Calculated properties

At the r2SCAN meta-GGA level, HfNiGa [P-62c] shows an energy above the ground-state hull of 0.0 meV atom⁻¹, an energy of cohesion of 5.29 eV/atom, a DOS at E_F of 0.34 per eV per atom, an unrenormalised electronic heat capacity coefficient of 2.40 mJ/(mol K²), a ρ of 11.21 g cm⁻³ and a formation energy with SOC of -0.674 eV/atom.

According to r2SCAN meta-GGA, BaGeN2 [Cmce] has a constant-volume heat capacity at 50 K of 20.4 J/(mol K), a constant-volume heat capacity at 100 K of 41.2 J/(mol K), a constant-volume heat capacity at 200 K of 64.8 J/(mol K), a constant-volume heat capacity at 298 K of 78.0 J/(mol K), a constant-volume heat capacity at 600 K of 92.8 J/(mol K) and a constant-volume heat capacity at 1000 K of 97.2 J/(mol K).

At the PBEsol+DMFT level, MgScCoNi3 [R3m] shows a coefficient of the T-linear term in the electronic heat capacity of 43.878 mJ/(mol K²).

According to PBEsol+DMFT, MoCoGaC [P63mc] has a coefficient of the T-linear term in the electronic heat capacity of 0.604 mJ/(mol K²).

According to r2SCAN+rVV10, glassy SiC8.091 (3.115 g/cm3) (remark: a learned potential made the glass) has a vibrational entropy at 300 K of 0.628 k_B per atom and a zero-point energy per atom of 154 meV atom⁻¹.

When PdSe2 (distorted pyrite-type orthorhombic, Pbca) is measured, the density is 6.77 g/cm³. According to r2SCAN meta-GGA, PdSe2 [Pa-3] has an energy above the ground-state hull of 43 meV atom⁻¹, an energy of cohesion of 3.33 eV/atom, a DOS at E_F of 0.60 per eV per atom, an unrenormalised electronic heat capacity coefficient of 4.23 mJ/(mol K²) and a ρ of 7.24 g cm⁻³.

At the r2SCAN meta-GGA level, V2NiRh [I4/mmm] shows an energy above the ground-state hull of 38 meV atom⁻¹, an energy of cohesion of 5.17 eV/atom, a DOS at E_F of 0.91 per eV per atom, an unrenormalised electronic heat capacity coefficient of 8.56 mJ/(mol K²) and a ρ of 8.75 g cm⁻³.

According to r2SCAN meta-GGA, Y2Ni3AuGe4 [P-4m2] has an energy above the ground-state hull of 19 meV atom⁻¹, an energy of cohesion of 4.78 eV/atom, a DOS at E_F of 0.42 per eV per atom, an unrenormalised electronic heat capacity coefficient of 10.0 mJ/(mol K²), a ρ of 8.41 g cm⁻³ and a formation energy with SOC of -0.675 eV/atom.

At the r2SCAN meta-GGA level, Ca3Pd [Cmcm] shows an energy above the ground-state hull of 7 meV atom⁻¹, an energy of cohesion of 3.00 eV/atom, a DOS at E_F of 0.54 per eV per atom, an unrenormalised electronic heat capacity coefficient of 5.08 mJ/(mol K²) and a ρ of 2.97 g cm⁻³.

At the r2SCAN+rVV10 level, glassy Si–Y–Zr–B–O (15.2 at.% Si, 9.2 at.% Y, 8.5 at.% Zr, 2.5 at.% B and 64.7 at.% O) (remark: a learned potential made the glass) shows a vibrational entropy at 300 K of 2.03 k_B per atom and a zero-point energy per atom of 86.3 meV atom⁻¹.

According to r2SCAN meta-GGA, Sr2CuO2Br [R-3m] has a vibrational entropy at 50 K of 25.8 J/(mol K), a vibrational entropy at 100 K of 72.6 J/(mol K), a vibrational entropy at 200 K of 144.0 J/(mol K), a vibrational entropy at 298 K of 194.4 J/(mol K), a vibrational entropy at 600 K of 291.6 J/(mol K) and a vibrational entropy at 1000 K of 366.6 J/(mol K).

At the PBEsol+DMFT level, a (100) film of Nb3W4Mo4 (ca. 14 Å thick, in the ordered crystal's own setting, outermost W sites occupied by Al) shows a coefficient of the T-linear term in the electronic heat capacity of 19.81 mJ/(mol K²).

At the PBEsol+DMFT level, CaYRh2 [Fm-3m] (in the CaYPt2 lattice) shows a coefficient of the T-linear term in the electronic heat capacity of 3.440 mJ/(mol K²).

In experiments on Ti4Cu2O (Fd-3m), the volume is 13.35 Å³/atom (diffraction). According to r2SCAN meta-GGA, η-Ti4Cu2O has a mean atomic volume V_at (T = 300 K) of 13.33 Å³/atom, a density at 300 K of 5.95 g cm⁻³, a static bulk modulus B_0 of 166 GPa, a volumetric elastic modulus at 0 K of 162 GPa, a volumetric elastic modulus at 300 K of 160 GPa and a heat capacity at constant pressure (T = 300 K) of 158.9 J/(mol K).

At the DFT (PBEsol) level, NbW [Cmme] shows a minimum optical phonon frequency ω_min at the Γ point (imaginary modes negative) of 99.28 cm^-1, a direction-averaged CLTE at 300 K of 5.372 10⁻⁶/K, an average Grüneisen parameter at 300 K of 1.649, a C_P(T = 300 K) of 48.24 J/(mol K) and a S_298.15 of 63.64 J/(mol K).

According to r2SCAN meta-GGA, Mg7Sb [Fm-3m] has an energy above the ground-state hull of 81 meV atom⁻¹, an energy of cohesion of 1.90 eV/atom, a DOS at E_F of 0.37 per eV per atom, an unrenormalised electronic heat capacity coefficient of 6.88 mJ/(mol K²), a ρ of 2.68 g cm⁻³ and a formation energy with SOC of -0.080 eV/atom.

According to PET-OMAD-S (machine-learned potential), RuIr2 [P-3m1] has a minimum optical phonon frequency ω_min at the Γ point (imaginary modes negative) of 101.0 cm^-1, a direction-averaged CLTE at 300 K of 6.625 10⁻⁶/K, an in-plane (⊥ c) coefficient of linear thermal expansion at 300 K of 6.345 10⁻⁶/K, a linear thermal expansivity along c at 300 K of 7.185 10⁻⁶/K, an average Grüneisen parameter at 300 K of 2.524 and a C_P(T = 300 K) of 72.09 J/(mol K).

According to r2SCAN meta-GGA, SrNiCu2 [R-3m] has an energy above the ground-state hull of 19 meV atom⁻¹, an energy of cohesion of 3.59 eV/atom, a DOS at E_F of 0.46 per eV per atom, an unrenormalised electronic heat capacity coefficient of 4.40 mJ/(mol K²) and a ρ of 5.96 g cm⁻³.

At the r2SCAN meta-GGA level, Sc4BCl5 [C2/m] shows an energy above the ground-state hull of 0.0 meV atom⁻¹, an energy of cohesion of 4.78 eV/atom, a DOS at E_F of 0.39 per eV per atom, an unrenormalised electronic heat capacity coefficient of 9.1 mJ/(mol K²) and a ρ of 2.97 g cm⁻³.

According to r2SCAN meta-GGA, VMnRu2 [Fm-3m] has an energy above the ground-state hull of 0.0 meV atom⁻¹, an energy of cohesion of 5.41 eV/atom, a DOS at E_F of 0.62 per eV per atom, an unrenormalised electronic heat capacity coefficient of 5.80 mJ/(mol K²) and a ρ of 9.53 g cm⁻³.

At the r2SCAN meta-GGA level, MgVB4 [P6/mmm] shows an energy above the ground-state hull of 14 meV atom⁻¹, an energy of cohesion of 5.67 eV/atom, a DOS at E_F of 0.18 per eV per atom, an unrenormalised electronic heat capacity coefficient of 2.58 mJ/(mol K²) and a ρ of 3.76 g cm⁻³.

According to r2SCAN meta-GGA, Ni3MnS4 [P-43m] has an energy above the ground-state hull of 115 meV atom⁻¹, an energy of cohesion of 4.15 eV/atom, a DOS at E_F of 0.43 per eV per atom, an unrenormalised electronic heat capacity coefficient of 8.16 mJ/(mol K²) and a ρ of 4.41 g cm⁻³.

Experiment gives Ni3Sn (P63/mmc) a Sommerfeld coefficient of 9 mJ/(mol K²) (from the heat capacity, on a polycrystal). At the PBEsol+DMFT level, Ni3Sn [P63/mmc] shows a coefficient of the T-linear term in the electronic heat capacity of 7.092 mJ/(mol K²).

According to PET-OMAD-S (machine-learned potential), ordered Ge0.5Si0.5O2 [Cmmm] has a minimum optical phonon frequency ω_min at the Γ point (imaginary modes negative) of 161.9 cm^-1, a direction-averaged CLTE at 300 K of 5.168 10⁻⁶/K, an average Grüneisen parameter at 300 K of 1.276, a C_P(T = 300 K) of 47.88 J/(mol K) and a S_298.15 of 34.38 J/(mol K).

At the PBEsol+DMFT at 600 K with a fixed double counting level, YNi4Cu8 [I4/mmm] shows a magnetic-ion contribution to the states at the poorer edge of the DMFT gap (0 if there is no gap or a wide band sets it) of 0.00 % and an electronic heat capacity coefficient by DMFT of 17.3 mJ/(mol K²).

According to r2SCAN, harmonic, Y5TaN6 [C2/m] has an upper bound over lower bound of the lowest forbidden phonon frequency range (DFT-r2SCAN, 1 if there is none) of 1.09, a zero-point energy (ZPE) calculated with r2SCAN of 57.3 meV atom⁻¹ and a vibrational contribution to the entropy at 298 K using the r²SCAN functional of 252 J/(mol K).

At the a learned potential, harmonic, on a structure that the potential relaxed and DFT didn't level, Nb6Si [C2/m] shows an upper edge divided by lower edge of the lowest-frequency gap in the phonon spectrum computed with a machine-learning force field (1 without a gap) of 1.45, a MLIP zero-point energy E_ZPE of 36.3 meV atom⁻¹ and a vibrational entropy at 298 K from a machine-learning potential of 210.7 J/(mol K).

According to r2SCAN meta-GGA, eta-carbide Mo4Co2C has a constant-volume heat capacity at 50 K of 29.4 J/(mol K), a constant-volume heat capacity at 100 K of 86.1 J/(mol K), a constant-volume heat capacity at 200 K of 133.7 J/(mol K), a constant-volume heat capacity at 298 K of 151.9 J/(mol K), a constant-volume heat capacity at 600 K of 168.0 J/(mol K) and a constant-volume heat capacity at 1000 K of 172.2 J/(mol K).

According to r2SCAN meta-GGA, HfNb2C3 [P-3m1] has a constant-volume heat capacity at 50 K of 15.0 J/(mol K), a constant-volume heat capacity at 100 K of 46.2 J/(mol K), a constant-volume heat capacity at 200 K of 86.4 J/(mol K), a constant-volume heat capacity at 298 K of 111.0 J/(mol K), a constant-volume heat capacity at 600 K of 137.4 J/(mol K) and a constant-volume heat capacity at 1000 K of 145.2 J/(mol K).

According to r2SCAN+rVV10, Mn2CrVTe6 [R3] has an energy above the ground-state hull of 40 meV atom⁻¹, an energy of cohesion of 3.54 eV/atom, a DOS at E_F of 0.31 per eV per atom, an unrenormalised electronic heat capacity coefficient of 7.2 mJ/(mol K²), a ρ of 6.38 g cm⁻³ and a formation energy with SOC of -0.469 eV/atom.

According to r2SCAN meta-GGA, CoPd5Se [P4/mmm] has an energy above the ground-state hull of 15 meV atom⁻¹, an energy of cohesion of 4.08 eV/atom, a DOS at E_F of 0.38 per eV per atom, an unrenormalised electronic heat capacity coefficient of 6.30 mJ/(mol K²) and a ρ of 10.17 g cm⁻³.

According to PBEsol+DMFT, MoRuAu [Fmm2] has a coefficient of the T-linear term in the electronic heat capacity of 8.889 mJ/(mol K²).